{"formula": "BN", "sg": "Cmc2₁, no. 36", "case": "under +1.6% of biaxial strain in the (11-20) plane", "xc": "PBEsol", "lattice constant a [Å]": 2.535, "lattice parameter b [Å]": 4.474, "unit-cell edge length c [Å]": 4.273}
{"formula": "Sr₂FeI₆", "sg": "Fm3̄m, no. 225", "xc": "LDA", "lattice constant a [Å]": 10.42, "density [g cm⁻³]": 5.833, "nearest-neighbor distance averaged over all atoms [Å]": 2.786}
{"formula": "antifluorite Li2Se", "sg": "Fm-3m", "case": "at 6 GPa", "xc": "PBEsol", "lattice constant a [Å]": 5.685, "density [g cm⁻³]": 3.357, "nearest-neighbor distance averaged over all atoms [Å]": 2.462, "smallest first-neighbour distance of lithium [Å]": 2.462, "longest Li–neighbour distance in the first coordination sphere [Å]": 2.462, "dilatation ΔV/V [%]": -12.26, "experiment": "Li2Se (Fm-3m) at ambient pressure: density = 2.91 g/cm³; Li2Se (cF12, Fm-3m) at ambient pressure: a = 6.01 Å"}
{"formula": "A15 V₃Ge", "xc": "PBEsol", "lattice constant a [Å]": 4.703, "density [g cm⁻³]": 7.199, "nearest-neighbor distance averaged over all atoms [Å]": 2.421, "experiment": "a = 4.769 Å (beta-W type (A15), X-ray diffraction)"}
{"formula": "beta-H₂CdO₂", "case": "-2.4% biaxial strain in the (0001) plane", "xc": "PBE+D3(BJ)", "lattice constant a [Å]": 3.471, "unit-cell edge length c [Å]": 4.686, "density [g cm⁻³]": 4.972, "nearest-neighbor distance averaged over all atoms [Å]": 1.248, "strain along the (0001) plane normal [%]": 2.041, "experiment": "unstrained H2CdO2 (CdI2 type, P-3m1): a = 3.48, c = 4.67 Å; unstrained H2CdO2 (P-3m1): density = 4.79 g/cm³ (given as specific gravity)"}
{"formula": "rutile OsO₂", "xc": "r2SCAN", "remark": "doubtful", "lattice constant a [Å]": 4.484, "unit-cell edge length c [Å]": 3.208, "nearest-neighbor distance averaged over all atoms [Å]": 1.954, "experiment": "a = 4.51, c = 3.19 Å (tetragonal)"}
{"formula": "cubic ReO₃", "case": "at 5 GPa", "xc": "PBEsol", "lattice constant a [Å]": 3.744, "density [g cm⁻³]": 7.413, "nearest-neighbor distance averaged over all atoms [Å]": 1.872, "smallest first-neighbour distance of rhenium [Å]": 1.872, "longest Re–neighbour distance in the first coordination sphere [Å]": 1.872, "dilatation ΔV/V [%]": -1.837, "experiment": "ReO3 (Pm-3m) at ambient pressure: density = 7.43 g/cm³; ReO3 (simple cubic, Pm-3m) at ambient pressure: a = 3.734 Å"}
{"formula": "LiPtF₆", "sg": "R3̄, no. 148", "case": "+0.75% biaxial strain in the (0001) plane", "xc": "PBEsol", "lattice constant a [Å]": 5.050, "unit-cell edge length c [Å]": 13.44, "density [g cm⁻³]": 5.304, "nearest-neighbor distance averaged over all atoms [Å]": 1.918, "smallest first-neighbour distance of platinum [Å]": 1.905, "longest Pt–neighbour distance in the first coordination sphere [Å]": 1.905, "experiment": "unstrained LiPtF6 (R-3): a = 5.024, c = 13.623 Å"}
{"formula": "Ti₂AlC MAX phase", "case": "+1.5% biaxial strain in the (0001) plane", "xc": "PBEsol", "lattice constant a [Å]": 3.083, "unit-cell edge length c [Å]": 13.54, "density [g cm⁻³]": 4.013, "nearest-neighbor distance averaged over all atoms [Å]": 2.299, "smallest first-neighbour distance of aluminum [Å]": 2.878, "longest Al–neighbour distance in the first coordination sphere [Å]": 3.083, "experiment": "unstrained Ti2AlC (211 MAX phase, P63/mmc): density = 4.1 g/cm³; unstrained Ti2AlC (P63/mmc): a = 3.062, c = 13.668 Å (X-ray diffraction refinement)"}
{"formula": "hieratite (K₂SiF₆)", "case": "at 9 GPa", "xc": "PBEsol", "lattice constant a [Å]": 7.499, "density [g cm⁻³]": 3.470, "nearest-neighbor distance averaged over all atoms [Å]": 1.907, "smallest first-neighbour distance of potassium [Å]": 2.657, "longest K–neighbour distance in the first coordination sphere [Å]": 2.657, "dilatation ΔV/V [%]": -19.83, "experiment": "K2SiF6 (Fm-3m) at ambient pressure: a = 8.134 Å (298 K, diffraction); K2SiF6 (hieratite, Fm-3m) at ambient pressure: density = 2.668 g/cm³ (observed)"}
{"formula": "ordered Ta₀.₅Nb₀.₅N", "sg": "P6̄m2, no. 187", "xc": "PBEsol", "lattice constant a [Å]": 2.930, "unit-cell edge length c [Å]": 11.46}
{"formula": "CuPt-ordered Ga₀.₅Al₀.₅As", "sg": "R3m, no. 160", "xc": "LDA", "lattice constant a [Å]": 3.985, "unit-cell edge length c [Å]": 19.51, "density [g cm⁻³]": 4.577, "nearest-neighbor distance averaged over all atoms [Å]": 2.439, "shortest interatomic distance d_min [Å]": 2.436}
{"formula": "Li₂CuP", "sg": "P6₃/mmc, no. 194", "xc": "PBEsol", "lattice constant a [Å]": 3.973, "unit-cell edge length c [Å]": 7.690, "density [g cm⁻³]": 3.425, "nearest-neighbor distance averaged over all atoms [Å]": 2.424, "experiment": "a = 4.048, c = 7.709 Å (150 K, diffraction)"}
{"formula": "YSc₃In₃N₇", "sg": "R3m, no. 160", "case": "substitutional O impurity at the N site (site 7 of 7), 14.3% O", "xc": "PBEsol", "lattice constant a [Å]": 3.270, "unit-cell edge length c [Å]": 57.11, "average distance from the dopant site to its 6 nearest neighbors [Å]": 2.528, "change in average atomic volume [%]": 3.073}
{"formula": "ordered In₀.₅Al₀.₅P₀.₅As₀.₅", "sg": "P3m1, no. 156", "xc": "PBEsol", "lattice constant a [Å]": 4.063, "unit-cell edge length c [Å]": 6.720}
{"formula": "O3-NaCoO2", "sg": "R-3m", "case": "at 7.5 GPa", "xc": "PBEsol", "lattice constant a [Å]": 2.856, "unit-cell edge length c [Å]": 15.05, "density [g cm⁻³]": 5.335, "nearest-neighbor distance averaged over all atoms [Å]": 1.997, "smallest first-neighbour distance of cobalt [Å]": 1.908, "longest Co–neighbour distance in the first coordination sphere [Å]": 1.908, "experiment": "NaCoO2 (O3-type layered, R-3m) at ambient pressure: a = 2.886, c = 15.587 Å (300 K, hexagonal setting, synchrotron powder XRD)"}